DFT results

Compound; Space group; experiment; Theory; Result
delafossite copper aluminum oxide (CuAlO2); R-3m; linear thermal expansion coefficient = 4.1 10⁻⁶/K (delafossite, along c), bulk modulus = 200 GPa (high-pressure X-ray diffraction); first-order quasi-harmonic phonons in HSE06 (with r2SCAN's k-mesh correction); "mean linear thermal expansivity α_V/3 at 300 K from HSE06 6.4 ppm/K; HSE06 average coefficient of linear thermal expansion between 300 and 1000 K 8.4 ppm/K; thermodynamic Grüneisen parameter at 300 K calculated with the HSE06 hybrid functional 1.13; (∂P/∂T)_V at 300 K (HSE06) 3.30 MPa/K; Reuss bulk modulus B_R at 300 K (HSE06) 169.6 GPa; heat capacity at constant pressure at 300 K by HSE06 71.2 J/(mol K)"
Sr4Re6O19; I23; -; r2SCAN, quasi-harmonic to first order, at constant pressure, with the electrons' part, if any; r2SCAN-calculated heat capacity Cp at 300 K 566 J/(mol K)